First-principles data

BiIrSe (P213, cubic)
functional: r²SCAN
remark: signs depend on the cell's orientation
electrons' part of the Pockels coefficient (r41): 0.87 pm/V

Nd3DyS6 (R-3)
functional: r²SCAN+rVV10
remark: 4f levels left out
energy above hull: 67 meV/atom
density: 4.75 g/cm³

scheelite-type yttrium orthovanadate
functional: GGA-PBEsol
volume: 12 Å³ per atom
observed: YVO4 (I41/amd): volume 13.28 Å³/atom (diffraction)

MgHfSb2O8 (Immm, orthorhombic)
functional: r²SCAN
shear modulus: 102 GPa
Young's modulus: 259 GPa

MgBeO2 (Pna21), Li on Be's site
functional: HSE
remark: further charges may be stable
transition level above valence band (+1/0): 0.89 eV
transition level below conduction band (+1/0): 5.67 eV
transition level above valence band (0/-1): 1.14 eV
transition level below conduction band (0/-1): 5.41 eV

Na2CuF4 (P21/c, monoclinic), (10-2) surface plane, Na-terminated, with F beneath, from the bulk band edges
functional: r²SCAN
surface ionization energy: 5.3 eV

YMnC2 (P63/mmc), neutral C vacancy, 32-atom cell
functional: HSE
density of states within about 0.4 eV of the Fermi level: 0.222 states/eV per atom
spin polarisation near the Fermi level: -14.97 %
largest spin moment on one atom: 3.528 μB

HgH (mercury(I) hydride) (Fddd, orthorhombic)
functional: HSE
calculated band gap: 0.0 eV

ordered In0.8Al0.2P (I-4, tetragonal)
functional: GGA-PBEsol
hole mass (harmonic mean over directions): 0.183 m_e
shear modulus (Hill average): 34.68 GPa
Young's modulus (Hill average): 89.43 GPa
elastic constant C11: 109.5 GPa
elastic constant C12: 47.11 GPa

Cu2CoSiSe4 (Pmn21, orthorhombic)
functional: MACE-MPA-0 (machine-learned potential)
remark: not the ground state
formation energy: -0.2 eV per atom

CuInTiS4 (Imma, orthorhombic), (011) surface plane, terminated by half a layer of In, with Cu beneath
functional: r²SCAN
work function: 5.5 eV

La5Ni2In (I4/mcm, tetragonal)
functional: r²SCAN
magnetisation: 0.027 T
spin polarisation at Fermi level: -12 %

Zn3GaAlSe6 (R3, rhombohedral)
functional: r²SCAN + spin-orbit coupling
valence spin splitting: 16 meV
valence spin splitting coefficient α: 0.28 eV Å
conduction spin splitting: 0.00 meV

CrMoIr2 (P2/m, monoclinic)
functional: GGA-PBEsol
formation energy: -0.3 eV per atom

CsCo2P2 (I4/mmm, tetragonal)
functional: r²SCAN
permittivity at 633 nm (ε1): 5.7
permittivity at 633 nm (ε2): 18

K4Sn3Se8 (Ccce)
functional: r²SCAN+rVV10
energy above hull: 0.0 meV/atom
cohesive energy: 3.32 eV/atom
density: 4.10 g/cm³
formation energy with spin-orbit coupling: -0.939 eV/atom
observed: K4Sn3Se8 (orthorhombic): density 4.08 g/cm³ (X-ray density)

CaMnTi2O6 (P42mc), at 600 K
functional: r²SCAN+U
frequency below which heat is carried (50%): 77 cm-1
frequency below which heat is carried (90%): 306 cm-1

Cu3Rh3S8 (R-3m, rhombohedral)
functional: r²SCAN
remark: metallic, and in good metals electrons carry most of the heat
bulk over shear modulus: 3.81
longitudinal sound speed: 5.31 km/s
transverse sound speed: 2.34 km/s
mean sound speed: 2.65 km/s
Debye temperature: 308 K
minimum lattice thermal conductivity: 0.85 W/(m K)

Si4C3Ge (P-43m, cubic), under biaxial strain of +0.5% in the (001) plane
functional: HSE
calculated band gap: 0.0 eV

W2AgCuAl8 (P312, trigonal)
functional: GGA-PBEsol
density of states within about 0.4 eV of the Fermi level: 0.495 states/eV per atom

TiNb5Mo6 (Immm, orthorhombic), neutral Mo vacancy (next to 7 Nb and 1 Ti), 24-site supercell, all Δμ = 0 relative to the elemental phases
functional: HSE
remark: doubtful: it includes the strain energy of another functional's geometry
formation energy: 3.2 eV

Cs2KMnI6 (P-3m1, trigonal)
functional: r²SCAN+U+rVV10
net magnetic moment: 0.4 μB per atom

KTaTeO6 (P-31c, trigonal)
functional: r²SCAN
energy above hull: 62 meV/atom
cohesive energy: 5.19 eV/atom
density: 5.15 g/cm³
formation energy with spin-orbit coupling: -2.054 eV/atom

Ho2CuB4O10 (P21/c)
functional: r²SCAN
remark: without LO-TO splitting
highest zone-center phonon frequency: 1121 cm⁻¹

(VO)2P2O7 (Pbcn), at 600 K
functional: r²SCAN+U
lattice thermal conductivity (a): 3.9 W/(m K)
lattice thermal conductivity (b): 3.9 W/(m K)
lattice thermal conductivity (c): 3.4 W/(m K)

PbSiH2F8 (C2/m)
functional: r²SCAN+rVV10
field gradient Vzz (Pb): -29.2 ×10²¹ V/m²
field gradient's asymmetry (Pb): 0.63
field gradient Vzz (Si): -0.63 ×10²¹ V/m²
field gradient's asymmetry (Si): 0.15
field gradient Vzz (H): 1.81 ×10²¹ V/m²
field gradient's asymmetry (H): 0.02

Mn(SeO3)2 (P21/c)
functional: r²SCAN+U
formation energy: -1.2 eV per atom

Ni2Be3B (P63/mmc, hexagonal), compare: mixture
functional: RPBE against the same mixture
energy in RPBE above the mixture of its competing phases: 49 meV per atom

Cr6C2N (P-31m, trigonal)
functional: r²SCAN + spin-orbit coupling
orbital moments (spins along [120], Cr): -0.012 μB

Na2SnGe2O6(OH)2 (P-1, triclinic)
functional: HSE
calculated least direct gap: 4.86 eV
calculated band gap with spin-orbit coupling: 4.84 eV
calculated least direct gap with spin-orbit coupling: 4.87 eV

ordered Cu2Cd0.5Zn0.5O4 (I-4m2, tetragonal)
functional: r²SCAN
lattice thermal conductivity along a at 300 K by the Boltzmann equation in r2SCAN: 17.95 W/(m K)
lattice thermal conductivity along b at 300 K by the Boltzmann equation in r2SCAN: 17.95 W/(m K)
lattice thermal conductivity along c at 300 K by the Boltzmann equation in r2SCAN: 1.11 W/(m K)
free path beyond which half of the heat is carried at 300 K by the Boltzmann equation in r2SCAN: 25.0 nm
mean lattice thermal conductivity with one isotope of each element at 300 K by the Boltzmann equation in r2SCAN: 12.64 W/(m K)
share of the heat-carrying phonons' scattering that is by four-phonon collisions at 300 K by the Boltzmann equation in r2SCAN: 7.8 %

C22H19NOSe (P1, triclinic)
functional: r²SCAN+rVV10
mean Bader charge (C): 0.06 e
mean Bader charge (H): 0.06 e
mean Bader charge (O): -1.18 e
mean Bader charge (N): -1.24 e
mean Bader charge (Se): -0.06 e